Electron affinity
- sulfur: 2.08 eV
- magnesium: no stable anion